When ScRu (Pm-3m) is measured, a = 3.203 Å (experimental lattice constant quoted from earlier work) and the density is 7.4 g/cm³ (B2). PBEsol gives B2 ScRu in Pm3̄m an a-axis lattice constant of 3.169 Å, a volumetric mass density of 7.620 g/cm^3, an average nearest-neighbor distance of 2.744 Å and an average distance d_avg from Ru to the 8 nearest atoms of 2.744 Å.

r²SCAN predicts that CuNiTe₃ in Cmc2₁ has a density of states at the Fermi level with spin-orbit coupling of 0.48 per eV per atom.

PET-OMat-S (machine-learned potential) predicts that CrMnCo₄Al₂ in R3̄m has an elastic stiffness constant C44 of 84.59 GPa, a VRH Poisson's ratio of 0.280, a longitudinal sound velocity v_l (polycrystalline) of 6.684 km/s, a polycrystalline transverse sound velocity of 3.692 km/s and a Θ_D (elastic) of 541.3 K.

PET-OMat-S (machine-learned potential) gives Ti₉O₁₇ in P1̄ (+1% biaxial strain in the (010) plane) a strain energy per atom of 2.166 meV/atom and a mean in-plane stress (negative in compression) of 3.152 GPa.

r²SCAN+rVV10 gives K₂PuCl₄F₂ in C2/m a net magnetization of 0.44 Bohr magnetons per atom.

r²SCAN+U predicts that Cs₅Ce₂F₁₂ in C2/m has a g(E_F) of 0.54 per eV per atom.

r²SCAN predicts that Sc₃Ni₂Al₇ in R3̄m has a g(E_F) of 0.48 per eV per atom.

r²SCAN predicts that the (110) face of YbCd in Pm3̄m (terminated by YbCd over YbCd) has an outward relaxation of surface Cd atoms relative to the slab center of -0.10 Å and an outward relaxation of surface Yb atoms relative to the slab center of 0.02 Å.

r²SCAN predicts that MnPdTiSe4 in Cm has an average Bader volume of Mn of 11.7 Å^3, an average Bader volume of Pd of 16.6 Å^3, an average Bader volume of Ti of 9.9 Å^3 and an average Bader volume of Se of 25.8 Å^3.

r²SCAN predicts that InGaSn in I4mm has a shortest Ga–Sn distance of 3.07 Å and a shortest In–Ga distance of 3.09 Å.

r²SCAN+rVV10 with HSE06 band edges predicts that substitutional Sn on the Bi site in alpha-NaFeO2-type KBiS₂ (in the growth that favours it most) has a formation energy in the +1 charge state with the Fermi level at the valence band maximum of -1.21 eV and a formation energy in the -1 charge state with the Fermi level at the valence band maximum of 1.98 eV.

HSE06 gives TlMg₂SbO₆ in R3 a calculated minimum vertical gap between the valence and conduction bands of 3.00 eV.

PBEsol gives ordered SrMg₀.₅Hg₁.₅ in Cm a ΔE_f of -0.49 eV atom⁻¹.

PBEsol predicts that NiZn₃ in I4/mmm (on the lattice of NiAu3) has a net magnetization of 0.00 Bohr magnetons per atom.

r²SCAN+rVV10 gives Bi2In2Te5 in P-3m1 (at 300 K) an upper cut-off frequency enclosing 50% of the integrated spectral thermal conductivity κ(ω) for 100 nm grains of 36 cm^-1 and an upper cut-off frequency enclosing 90% of the integrated spectral thermal conductivity κ(ω) for 100 nm grains of 91 cm^-1.

r²SCAN gives La2ScIr4Ge3 in P-4m2 a La 5d projected DOS at the Fermi level (states/eV per La atom) of 0.62, a La 4f projected DOS at the Fermi level (states/eV per La atom) of 0.082, a Sc 3d projected DOS at the Fermi level (states/eV per Sc atom) of 0.55, an Ir 5d projected DOS at the Fermi level (states/eV per Ir atom) of 0.35, a Ge 4s projected DOS at the Fermi level (states/eV per Ge atom) of 0.036 and a Ge 4p projected DOS at the Fermi level (states/eV per Ge atom) of 0.35.

r²SCAN gives BaMgGa₃ in I4̄m2 a density of states within about 0.2 eV of the Fermi energy of 0.341 states/eV per atom.

r²SCAN predicts that Y₂CrN₄ in P2₁/m has an average electron effective mass of 1.60 m₀.

r²SCAN+rVV10 gives ordered W₀.₇₅Mo₀.₂₅Se₁.₅S₀.₅ in P3m1 an rms vibrational amplitude of tungsten along a single axis at T = 298 K of 0.064 Å, an rms vibrational amplitude of molybdenum along a single axis at T = 298 K of 0.065 Å, an rms vibrational amplitude of selenium along a single axis at T = 298 K of 0.072 Å and an rms vibrational amplitude of sulfur along a single axis at T = 298 K of 0.073 Å.

r²SCAN+rVV10 with HSE06 band edges gives substitutional N on the Se site in Ag₂CdSiTeSe₃ in Cm (site 2a at 0.85 0 0.7, in the growth that favours it most) a formation energy in the 0 charge state with the Fermi level at the valence band maximum of 3.29 eV and a formation energy in the -1 charge state with the Fermi level at the valence band maximum of 3.38 eV.

HSE06 predicts that Co₂VS₃ in P2₁/m has a calculated minimum vertical gap between the valence and conduction bands of 0.98 eV.

r²SCAN+rVV10 shifted to the HSE06 gap predicts that Fr₂SiP₂ in Ibam has a n(0) of 2.44, a high-frequency dielectric constant of 5.95, a refractive index at 589 nm of 2.71, a birefringence in the long-wavelength limit of 0.236, a double refraction for 589 nm light of 0.310 and a direct optical absorption onset E_onset at 1 μm⁻¹ of 2.35 eV.

PBEsol gives Co₃CuPtNi₃ in Fmmm a density of states within about 0.4 eV of the Fermi energy of 1.281 states/eV per atom, a near-E_F spin polarization of -66.26 % and a maximum spin magnetic moment on a single atom of 1.710 Bohr magnetons.

r²SCAN predicts that GdLu₃S₆ in P2₁/m has a mean Bader effective charge Q_B of Gd of 1.95 e, a mean Bader effective charge Q_B of Lu of 2.00 e and a mean Bader effective charge Q_B of S of -1.32 e.

r²SCAN+rVV10 gives amorphous Si₀.₅K₀.₃Ge₀.₂O₁.₅₅ (remark: a learned potential made the glass; the cells have voids) a specific mass of 2.63 g/cm^3.

r²SCAN+rVV10 gives Br substituting for Te in Ag2CdSiS3Te in Cm (1 in 4) (remark: doubtful) a net μ_spin per cell of 0.167 Bohr magnetons and a maximum spin magnetic moment on a single atom of 0.031 Bohr magnetons.

r²SCAN gives FeCo₅Ni₁₂ in Cmmm a cell volume per atom of 10.6 Å³/atom.

rev-vdW-DF2 predicts that Sn4Zn4Te3Se5 in Cm has a density of states within about 0.4 eV of the Fermi energy of 0.129 states/eV per atom.

r²SCAN predicts that Sr2YBiO6 in P21/c has a ΔE_hull of 0.0 meV/atom, an energy of cohesion of 5.37 eV atom⁻¹, a volumetric mass density of 6.37 g/cm^3 and a SOC-corrected formation energy of -2.623 eV atom⁻¹.

optB86b-vdW predicts that ordered RuGe₀.₅Sn₀.₅ in P4/mmm has a density of states within about 0.2 eV of the Fermi energy of 0.226 states/eV per atom and a ⟨v_F⟩ of 6.084 10⁵ m/s.

r²SCAN+U predicts that ZnNiTiO4 in Imma has an antiferromagnetic ordering temperature of 24 K, a mean-field estimate of the ordering temperature of 36 K, a Weiss temperature of 1.6 K, a total magnon bandwidth W_mag of 16 meV, a max. magnon speed of 2.9 km/s and a spin-wave velocity along the slowest direction of 1.6 km/s.

HSE06 predicts that BaPtSe6 in P-1 has a cell volume per atom of 34.6 Å³/atom.